Computed values

According to r²SCAN+rVV10, Cs₂Na₂ZnAs₂ (R3̄m, rhombohedral) has an electron band mass of 0.27 m_0.
At the r²SCAN level, Ra₂CeIrO₆ (Fm3̄m, cubic) shows a total magnetic moment per atom of 0.10 μB per atom.
At the PBEsol+D3(BJ) level, a 2D form of InGeTe (R3̄m, rhombohedral) (thickness of 2 layers) shows an energy of cleavage of 0.56 J/m^2.
At the r²SCAN+rVV10 level, Y₈Pt₃Te₄S (R3̄m, rhombohedral) shows a Te 5p orbital occupancy per atom of 4.6, a barycentre of the filled part of the Te 5p band referenced to the Fermi energy of -3.67 eV, a S 3p orbital occupancy per atom of 4.8 and a barycentre of the filled part of the S 3p band referenced to the Fermi energy of -4.88 eV.
At the r²SCAN+U level, Co₂As₂O₅ (P1̄, triclinic) shows a theoretical minimum direct band gap of 2.81 eV and a theoretical band gap with SOC of 2.79 eV.
At the r²SCAN level, Fe₄Ni₃Si (Immm, orthorhombic) shows an unscreened free-carrier plasma energy ħω_p of 5.19 eV, an unscreened plasma energy (minimum over polarisation directions) of 4.61 eV, a lowest plasmon energy of 17.77 eV, a Q_LSP (−ε′/ε″) at 633 nm of 0.19, an α_s (opaque sample) of 37 % and a VLT (10 nm film) of 21 %.
At the MACE-MPA-0 (machine-learned potential) level, Hf₃Mn₂Ir (P4/mmm, tetragonal) shows a G_VRH of 76.19 GPa, an isotropic Young's modulus in the Voigt–Reuss–Hill (VRH) scheme of 195.3 GPa, a C11 of 260.8 GPa, a C12 of 104.8 GPa, a C13 of 95.04 GPa and a C33 of 235.3 GPa.
According to HSE, In₂Te₂Se (Cc, monoclinic) has a theoretical minimum direct band gap of 1.69 eV.
According to HSE, In on Ga's site next to Li on Ga's site in wurtzite GaN (P63mc) has a binding energy of the complex for p-type limit, E_F = E_v (positive means attraction) of 0.06 eV, a binding energy of the complex for E_F = E_v + E_g/2 (positive means attraction) of 0.01 eV, a binding energy of the complex for n-type limit, E_F = E_c (positive means attraction) of 0.01 eV and a binding energy of the complex for neutral pair from neutral constituents (positive means attraction) of 0.03 eV.
According to GGA-PBEsol, ZrSi₂C₃ (Imm2, orthorhombic) ((100) biaxial strain, ε = -2.4%) has a ΔE vs. the undeformed cell of 20.31 meV atom⁻¹ and an average in-plane stress (tensile positive) of -11.43 GPa.
According to HSE, C₁₀H₈F₂O₂ (P1̄, triclinic) has a theoretical minimum direct band gap of 6.14 eV and a theoretical band gap with SOC of 6.12 eV.
At the r²SCAN level, Sc₄ZrAl₅ (P4/mmm, tetragonal) shows a L* value of 82, an a* of -1, a b* value of 4 and a CIELAB chroma C* of 4.
According to r²SCAN, CaPdGa₂Si (Cmcm, orthorhombic) has a R at λ = 450 nm of 50 %, a R at λ = 550 nm of 50 %, a R at λ = 633 nm of 54 % and a R at λ = 650 nm of 55 %.
According to r²SCAN, CuAgZn₆ (P6̄m2, hexagonal) has a R at λ = 450 nm of 70 %, a R at λ = 550 nm of 63 %, a R at λ = 633 nm of 52 % and a R at λ = 650 nm of 49 %.
At the PBEsol with spin–orbit coupling level, SrLaPt₂As₂ (P3̄m1, trigonal) shows an EPC constant λ of 0.33, a share of the total EPC constant due to the three lowest-frequency phonon branches of 29 %, a T_c of 0.00 K, a T_c (anisotropic) of 0.00 K, an electronic heat capacity coefficient renormalised by electron-phonon coupling of 5.3 mJ/(K² mol of formula units) and a N(E_F) for both spins of 0.28 per eV per atom.
At the r²SCAN+U level, RaVF6 (C2/m) shows a hole effective mass m_h* at 19° from the (100) normal of 12 m_0, a hole band mass in a direction inclined at 19° to [001] of 20 m_0 and a m_h* (∥ b) of 30 m_0.
According to r²SCAN, SrZnP₁₄ (Pnma, orthorhombic) has a formation energy relative to the convex hull of 0.0 meV atom⁻¹, an E_coh of 3.45 eV/atom and a D_calc of 2.92 g cm⁻³.
At the r²SCAN+rVV10 level, GdFeO3 (Pnma) shows an average volume per atom of 11.4 Å3/atom. In the lab, it shows a volume of 11.50 Å³/atom (diffraction).
According to r²SCAN, Bi₂OS₂ (Cmc2₁, orthorhombic) has a largest component of the Pockels tensor of 10.2 pm/V, a (n³r)_max of 256 pm/V and a maximum n³r/ε with ε along the applied field of 8.93 pm/V.
According to r²SCAN, InSnS₃ (P3̄1m, trigonal) has a r2SCAN band gap before spin-orbit correction of 0.61 eV.
According to r²SCAN+rVV10, Zn₃Al₂Te₆ (R3, rhombohedral) (at 600 kelvin) has a Λ_median of heat-carrying phonons of 61 nm, a median group velocity v_g of the heat carriers of 1.8 km/s and a median relaxation time of heat-carrying phonons of 30 ps.
At the r²SCAN+rVV10 level, RbEuBi (P4/nmm) shows an avg. Bader charge (Rb) of 0.72 e, an avg. Bader charge (Eu) of 1.17 e and an avg. Bader charge (Bi) of -1.90 e.
At the r²SCAN+rVV10 level, La₆AsS₅ (C2/m, monoclinic) shows an Im ε_inter at ħω = 0.5 eV of 6.7, an Im ε_inter at ħω = 0.75 eV of 2.7, an Im ε_inter at ħω = 1 eV of 1.9, an Im ε_inter at ħω = 1.25 eV of 1.4, an Im ε_inter at ħω = 1.5 eV of 1.1 and an Im ε_inter at ħω = 2 eV of 1.4.
According to r²SCAN, TiTa₂C₂ (C2/c, monoclinic) has a V_zz(Ti) of -2.27 ×10²¹ V/m², a η_Q(Ti) of 0.63, an abs(C_Q) for Ti of 13.5 MHz, a highest NQR transition frequency for Ti of 2.78 MHz, a V_zz(C) of -0.44 ×10²¹ V/m² and a η_Q(C) of 0.63.